Calculated properties

Crystal & Space group & Method & Bulk modulus B [GPa] & observed \\
\hline
Ca2Ru5Ga9 & I4/mmm & DFT-r2SCAN & 136 & - \\
ordered LaGa$_{1.5}$Al$_{1.5}$ & P$\bar{6}$m2 & DFT-r2SCAN & 68 & - \\
LaMgPd2Al & I-4m2 & DFT-r2SCAN & 88 & - \\
LaAu2GaAl4 & P4/nmm & DFT-r2SCAN & 102 & - \\
Tb2Fe14Ga3C2 & C2/m & DFT-r2SCAN & 134 & - \\
LiScRhSb & F$\bar{4}$3m & optB88-vdW & 106 & - \\
La$_3$RhIn$_2$Al$_3$ & P$\bar{6}$2m & DFT-r2SCAN & 66 & - \\
pyrochlore Cd$_2$Os$_2$O$_7$ & - & DFT-r2SCAN & 188 & bulk modulus 190.4 GPa (pyrochlore, single crystal, 4 K, high-pressure single-crystal X-ray diffraction) \\